Formula & Symmetry & Functional & Remark & Result & observed \\
\hline
VMoCoAgZnSi & P1 & r2SCAN meta-GGA & the magnetic order is undecided & largest atomic magnetic moment 1.44 μB; absolute spin polarisation at the Fermi level 2 % & - \\
Gd2O3 & C2/m & r2SCAN meta-GGA & the magnetic order is undecided & largest atomic magnetic moment 6.85 μB; net magnetization 0.00 T; energy by which FM order is favored over the best competing order -5 meV per magnetic atom & - \\
Ca3BiO & Pm-3m & r²SCAN+rVV10 & the magnetic order is undecided & largest atomic magnetic moment 0.02 μB; net magnetization 0.02 T; absolute spin polarisation at the Fermi level 5 % & - \\
SrCrSnAs2 & C2/m & r2SCAN meta-GGA & - & largest atomic magnetic moment 3.11 μB; net magnetization 0.00 T; absolute spin polarisation at the Fermi level 0.00 %; energy by which FM order is favored over the best competing order -164 meV per magnetic atom & - \\
BiSbF & P-1 & r²SCAN+rVV10 & the magnetic order is undecided & largest atomic magnetic moment 0.05 μB; net magnetization 0.01 T; absolute spin polarisation at the Fermi level 13 % & - \\
SrGdNiO4 & I4mm & r2SCAN meta-GGA & the magnetic order is undecided & largest atomic magnetic moment 6.87 μB; net magnetization 0.00 T; absolute spin polarisation at the Fermi level 0.00 %; energy by which FM order is favored over the best competing order -1 meV per magnetic atom & - \\
MgMn2GaSiTe6 & P31c & r2SCAN meta-GGA & - & largest atomic magnetic moment 4.35 μB; net magnetization 0.34 T; absolute spin polarisation at the Fermi level 100 %; energy by which FM order is favored over the best competing order 43 meV per magnetic atom & - \\
CrIrSi2 & P21/c & r2SCAN meta-GGA & - & largest atomic magnetic moment 2.36 μB; net magnetization 0.00 T; absolute spin polarisation at the Fermi level 0.00 %; energy by which FM order is favored over the best competing order -18 meV per magnetic atom & - \\
TiNbO4 & Cmmm & r2SCAN meta-GGA & - & largest atomic magnetic moment 0.29 μB; net magnetization 0.15 T; absolute spin polarisation at the Fermi level 72 %; energy by which FM order is favored over the best competing order 11 meV per magnetic atom & - \\
Fe5Ni & Cmmm & r2SCAN meta-GGA & - & largest atomic magnetic moment 3.03 μB; net magnetization 2.45 T; absolute spin polarisation at the Fermi level 49 %; energy by which FM order is favored over the best competing order 147 meV per magnetic atom & - \\
Mn2Ir3Pt2 & I4/mmm & r2SCAN meta-GGA & - & largest atomic magnetic moment 3.75 μB; net magnetization 0.00 T; absolute spin polarisation at the Fermi level 0.00 %; energy by which FM order is favored over the best competing order -201.8 meV per magnetic atom & - \\
Ni2MnS3 & P-3m1 & r2SCAN meta-GGA & - & largest atomic magnetic moment 4.17 μB; net magnetization 0.00 T; energy by which FM order is favored over the best competing order -275 meV per magnetic atom & - \\
Sn2VO3(BO3) & P21 & r²SCAN+rVV10 & - & largest atomic magnetic moment 1.47 μB; net magnetization 0.00 T; energy by which FM order is favored over the best competing order -4 meV per magnetic atom & - \\
TiIn2 & I41/amd & r2SCAN meta-GGA & the magnetic order is undecided & largest atomic magnetic moment 0.54 μB; net magnetization 0.00 T; absolute spin polarisation at the Fermi level 0.00 %; energy by which FM order is favored over the best competing order -3 meV per magnetic atom & - \\
infinite-layer SrCuO2 & P4/mmm & r²SCAN+U & - & largest atomic magnetic moment 0.54 μB; net magnetization 0.00 T & - \\
Cr2Mn2Ir3Pt & P-4m2 & r2SCAN meta-GGA & - & largest atomic magnetic moment 3.47 μB; net magnetization 0.17 T; absolute spin polarisation at the Fermi level 24 %; energy by which FM order is favored over the best competing order -379 meV per magnetic atom & - \\
KFeO2 & R3 & HSE06 hybrid DFT & - & largest atomic magnetic moment 3.75 μB; net magnetization 0.00 T; energy by which FM order is favored over the best competing order -251 meV per magnetic atom & KFeO2 (Pbca): ordered moment 3.91 μB (for Fe, neutron powder diffraction) \\
InTiF4 & P21 & r²SCAN+U & the magnetic order is undecided & largest atomic magnetic moment 0.72 μB; net magnetization 0.11 T; energy by which FM order is favored over the best competing order 0.0 meV per magnetic atom & - \\
LiSc3O & Pm-3m & r2SCAN meta-GGA & - & largest atomic magnetic moment 0.14 μB; net magnetization 0.14 T; absolute spin polarisation at the Fermi level 46 %; energy by which FM order is favored over the best competing order 5 meV per magnetic atom & - \\
Mn5Ge & P-3m1 & r2SCAN meta-GGA & - & largest atomic magnetic moment 3.78 μB; net magnetization 0.46 T; absolute spin polarisation at the Fermi level 22 %; energy by which FM order is favored over the best competing order -168 meV per magnetic atom & - \\
Nb8V3N12 & R-3m & r2SCAN meta-GGA & - & largest atomic magnetic moment 1.05 μB; net magnetization 0.15 T; absolute spin polarisation at the Fermi level 81 %; energy by which FM order is favored over the best competing order 20 meV per magnetic atom & - \\
K3TiSe3 & P21/c & r²SCAN+rVV10 & the magnetic order is undecided & largest atomic magnetic moment 0.15 μB; net magnetization 0.00 T; energy by which FM order is favored over the best competing order 0.0 meV per magnetic atom & - \\
Gd2V2O2Se3 & R-3m & r2SCAN meta-GGA & - & largest atomic magnetic moment 6.86 μB; net magnetization 0.00 T; energy by which FM order is favored over the best competing order -47 meV per magnetic atom & - \\
CoNb3S6 & P6322 & r²SCAN+rVV10 & - & largest atomic magnetic moment 2.05 μB; net magnetization 0.00 T; absolute spin polarisation at the Fermi level 0.00 %; energy by which FM order is favored over the best competing order -15 meV per magnetic atom & ordered moment 1.96 μB (single crystal, for Co, single-crystal neutron diffraction) \\